Computed values

According to WC, SrHN (I4mm) has a reciprocal of the direction-averaged inverse hole effective mass of 0.789 m_e.
According to hybrid DFT (HSE06), MgTa2O6 (P-31m) has a calculated Eg^dir of 5.44 eV and a calculated band gap with SOC of 5.18 eV. As measured, MgTa2O6 (P42/mnm) has an optical gap of 4.28 eV (at an unstated temperature, from the absorption edge in transmission, on a single crystal) and a band gap of 4.28 eV (absorption edge in optical transmission).